r²SCAN+U predicts that F20 Mn7 Rb6 (C2/m) has an average volume per atom of 16.0 Å³ per atom.
PBEsol predicts that Na7LiO4 (P-43m) has an average volume per atom of 13.5 Å³ per atom.
PBE gives beta-Li₃N (P6₃/mmc) an average volume per atom of 8.9 Å³ per atom. Measurements on Li3N (P6/mmm) find a volume of 11.36 Å³/atom (diffraction).
r²SCAN+rVV10 gives H2 O3 V1 (Amm2) an average volume per atom of 8.3 Å³ per atom.
PBEsol predicts that Hf (Fm-3m) has an average volume per atom of 21.4 Å³ per atom. As measured, Hf (P63/mmc) has a volume of 22.35 Å³/atom (diffraction).
vdW-DF-cx predicts that zincblende InP (-1% biaxial strain in the (110) plane) has an average volume per atom of 25.3 Å³ per atom. Experimentally, unstrained InP (F-43m) has a volume of 25.41 Å³/atom (diffraction).
r²SCAN gives Ba2 H1 N1 (R-3m) an average volume per atom of 24.0 Å³ per atom. When Ba2 H1 N1 (R-3m) is measured, the volume is 23.97 Å³/atom (293 K, diffraction).
r²SCAN gives Bi1 O3 Sc1 (R3m) an average volume per atom of 14.7 Å³ per atom. In the lab, Bi1 O3 Sc1 (C2) shows a volume of 13.73 Å³/atom (diffraction).